{"formula": "Ti3CAs", "sg": "#63", "xc": "DFT (r2SCAN)", "shear modulus of elasticity [GPa]": 112, "E [GPa]": 277, "ν": 0.23, "D_calc [g cm⁻³]": 5.59, "hydrostatic bulk modulus [GPa]": 171, "A^U": 0.35}
{"formula": "lanthanum iron nitride La2FeN3", "sg": "#15", "xc": "DFT (r2SCAN)", "shear modulus of elasticity [GPa]": 66.6, "E [GPa]": 170, "ν": 0.28, "D_calc [g cm⁻³]": 6.85, "hydrostatic bulk modulus [GPa]": 121, "A^U": 0.43}
{"formula": "(As4S6)(S8)3", "sg": "P1", "xc": "r2SCAN+D4", "shear modulus of elasticity [GPa]": 2, "E [GPa]": 6}
{"formula": "strontium magnesium ruthenium oxide SrMgRu2O8", "sg": "#164", "xc": "DFT (r2SCAN)", "shear modulus of elasticity [GPa]": 18.1, "E [GPa]": 49.2, "ν": 0.36, "D_calc [g cm⁻³]": 3.87, "hydrostatic bulk modulus [GPa]": 59.2, "A^U": 0.92}
{"formula": "PtO2 (platinum dioxide)", "sg": "#166", "xc": "r2SCAN+rVV10", "shear modulus of elasticity [GPa]": 53.0, "E [GPa]": 134, "ν": 0.26, "D_calc [g cm⁻³]": 10.6, "hydrostatic bulk modulus [GPa]": 59.0, "A^U": 8.8, "lab value": "PtO2 (P-3m1): density 10.2 g/cm³; PtO2 (Pa-3): bulk modulus 314 GPa"}
{"formula": "Mn3CoB4", "sg": "Pm", "xc": "DFT (r2SCAN)", "shear modulus of elasticity [GPa]": 176, "E [GPa]": 430}
{"formula": "intermetallic La2Au3Zn6", "sg": "#189", "xc": "DFT (r2SCAN)", "shear modulus of elasticity [GPa]": 17.6, "E [GPa]": 49.1, "ν": 0.40, "D_calc [g cm⁻³]": 9.49, "hydrostatic bulk modulus [GPa]": 78.1, "A^U": 0.52}
{"formula": "Zr5BN4", "sg": "#87", "xc": "DFT (r2SCAN)", "shear modulus of elasticity [GPa]": 164, "E [GPa]": 401, "ν": 0.22, "D_calc [g cm⁻³]": 6.93, "hydrostatic bulk modulus [GPa]": 239, "A^U": 0.08}